{"formula": "C17H9ClN2O2", "sg": "P-1, No. 2", "xc": "r2SCAN+rVV10", "number of electrons in occupied 2p states per C atom": 2.7, "occupied C 2p band center relative to the valence band maximum [eV]": -4.92, "number of electrons in occupied 1s states per H atom": 0.7, "occupied H 1s band center relative to the valence band maximum [eV]": -5.73, "number of electrons in occupied 2p states per O atom": 4.6, "occupied O 2p band center relative to the valence band maximum [eV]": -3.44}
{"formula": "Ca5Ag4Al", "sg": "P4/mmm, No. 123", "xc": "r2SCAN meta-GGA", "number of electrons in occupied 4d states per Ag atom": 9.9, "band center ε_4d − EF of occupied Ag states [eV]": -4.99, "number of electrons in occupied 3p states per Al atom": 3.0, "band center ε_3p − EF of occupied Al states [eV]": -1.37}
{"formula": "BaAg2SiTe3Se", "sg": "Cm, No. 8", "xc": "SevenNet-0 (machine-learned potential)", "Debye temperature (elastic) [K]": 129.5}
{"formula": "V6ZnAl", "sg": "Amm2", "xc": "r2SCAN meta-GGA", "d(log moment)/d(log volume)": 2.28, "bulk modulus B [GPa]": 136}
{"formula": "monoclinic HfO2", "case": "S-on-O substitution adjacent to a Zr-on-Hf substitution", "xc": "PBE0", "(2+/4+) charge transition level above the VBM [eV]": 1.80, "(0/2+) charge transition level above the VBM [eV]": 2.41, "(-/0) charge transition level above the VBM [eV]": 5.70}
{"formula": "Mn2Am2O7", "sg": "Fd-3m", "xc": "r2SCAN+U", "number of electrons in occupied 2p states per O atom": 4.8, "band center ε_2p − EF of occupied O states [eV]": -4.15}
{"formula": "Ba2Sb2Te", "sg": "I4/mmm, No. 139", "xc": "r2SCAN+rVV10", "unscreened free-carrier plasma energy ħω_p [eV]": 4.75, "unscreened plasma energy (minimum over polarisation directions) [eV]": 0.25, "lowest plasmon energy ħω_pl [eV]": 10.78, "solar absorptance at zero transmittance [%]": 47, "bandwidth of hyperbolic dispersion [eV]": 1.74}
{"formula": "InAlAsP", "sg": "P-4m2", "xc": "r2SCAN meta-GGA", "remark": "without LO-TO splitting", "top zone-centre optical mode [cm^-1]": 410}
{"formula": "PbAs2O6", "sg": "P-31m, No. 162", "case": "As vacancy, in the growth that favours it most", "xc": "r2SCAN with HSE06 band edges", "defect formation energy at mid-gap [eV]": 5.05}
{"formula": "Mo2RuNi", "sg": "Pmmm", "xc": "MACE-MPA-0 (machine-learned potential)", "lowest zone-center optical phonon frequency (negative if imaginary) [cm^-1]": 93.98}
{"formula": "ZrGeO4", "sg": "I41/a, No. 88", "case": "(001) face, terminated by 2 O, with ZrGe beneath, from the bulk band edges", "xc": "HSE06 hybrid DFT", "E_vac − E_CBM [eV]": 2.97}
{"formula": "Sn(SCN)2", "sg": "P-1, No. 2", "xc": "r2SCAN+rVV10", "bulk modulus B0 [GPa]": 16}
{"formula": "C24H12", "sg": "P21/c, No. 14", "case": "at 6 GPa", "lab value": "C24H12 (P21/c) at ambient pressure: volume = 9.85 Å³/atom (diffraction)", "xc": "rVV10", "volume per atom [Å3/atom]": 7.8}
{"formula": "hexagonal K2MnF6", "xc": "r2SCAN+U shifted to the HSE06 gap", "optical absorption edge at 1 μm⁻¹ (direct transitions only) [eV]": 5.77, "theoretical absorption onset energy minus bandgap [eV]": 0.04, "optical absorption edge at 10 μm⁻¹ (direct transitions only) [eV]": 6.56, "α_direct at λ = 589 nm [per μm]": 0.00, "ideal PCE at 0.5 μm absorber thickness (direct transitions only) [%]": 0.0}
{"formula": "Sc3AgAl3Sn2", "sg": "P-62m, No. 189", "xc": "r2SCAN meta-GGA", "λ at the reflectance dip [nm]": 420, "minimum reflectance of the dip [%]": 47}
{"formula": "SnO/antimonene heterobilayer", "xc": "r2SCAN+rVV10 with HSE06 band edges", "remark": "this method failed a lab check: barrier for holes", "valence-band edge of antimonene above that of SnO [eV]": 1.29}